Computed values

r²SCAN+rVV10 predicts that the Cr$_2$AlC(0001)/NiSi$_2$(111) interface has a work of separation of 4.03 J m⁻², a shortest nearest-neighbour distance across the interface of 2.28 Å and a junction contact potential of 0.03 eV.

r²SCAN+rVV10 predicts that Li$_2$YInBr$_6$ (R3, No. 146) has an average atomic basin volume of lithium from Bader analysis of 4.0 Å3, an average atomic basin volume of yttrium from Bader analysis of 15.1 Å3, an average atomic basin volume of indium from Bader analysis of 30.7 Å3 and an average atomic basin volume of bromine from Bader analysis of 38.7 Å3.

r²SCAN gives Pd$_3$CuS (P2$_1$, No. 4) a resistivity × MFP, worst axis of 23.2 ×10⁻¹⁶ Ω m².

r²SCAN+U gives Ba$_2$Cu$_2$RhO$_6$ (C2/m, No. 12) a cell volume per atom of 14.2 Å^3/atom.

HSE06 gives Sc$_2$WO$_6$ (P4$_2$/mnm, No. 136) (temperature: 300) a κ$_L$,c (300 K, BTE, HSE06) of 9.32 W m-1 K-1.

r²SCAN+SOC gives MnAlCr$_4$S$_8$ (F$\bar{4}$3m, No. 216) a spin-only saturation magnetization μ₀M_s of 0.36 T.

TASK gives Rb$_2$Li$_2$SiO$_4$ (P$\bar{1}$, No. 2) a calculated E$_g$^dir − E$_g$ (TASK) of 0.12 eV.

PBEsol gives MgLaPt (P4/nmm, No. 129) (remark: without LO-TO splitting) a highest-frequency Γ mode without LO–TO splitting of 291 cm^-1.

DD-RSH-CAM gives C$_2$H$_4$B$_7$N$_7$ (Pm, No. 6) a calculated lowest direct band-to-band transition energy minus band gap in DD-RSH-CAM of 0.26 eV.

r²SCANh gives barium metaniobate (BaNb$_2$O$_6$) (Pbam, No. 55) a cell volume per atom of 13.8 Å^3/atom. In the lab, BaNb2O6 (P21/c) shows a volume of 13.86 Å³/atom (diffraction).

r²SCAN predicts that MgHf$_3$Ru$_2$ (P4/mmm, No. 123) has a shear elastic modulus of 78.9 GPa, a Young's modulus E of 198 GPa, a Poisson's ratio (μ) of 0.26, a crystallographic density D$_x$ of 11.6 g/cm^3, an inverse volume compressibility of 129 GPa and a universal anisotropy index A^U of 0.51.

r²SCAN predicts that WFe2Ni2 (C2/m) has a resistivity × MFP, worst axis of 23.7 ×10⁻¹⁶ Ω m² and a spin polarisation of the current of 9 %.

r²SCAN predicts that PdAu2Sn4 (R-3m) has a DOS at the Fermi level (SOC included) of 0.43 per eV per atom.

r²SCAN+rVV10 shifted to the HSE06 gap predicts that C$_{13}$H$_{15}$NO$_5$S (P$\bar{1}$, No. 2) has a refractive index in the long-wavelength limit of 1.75, a high-frequency dielectric constant of 3.06, a real part of the complex refractive index at 589 nm of 1.81, a double refraction at long wavelengths of 0.349, a Δn at 589 nm of 0.448 and an Abbe number (ν$_d$) of 15.

r²SCAN+rVV10 gives RbGdSeS (R3m, No. 160) a formation energy relative to the convex hull of 4 meV/atom, an E$_{coh}$ per atom of 4.79 eV per atom and a crystallographic density D$_x$ of 5.04 g/cm^3.

r²SCAN+rVV10 gives HgCd4Se5 (P3m1) an energy separation between the two highest valence bands of 0.00 eV.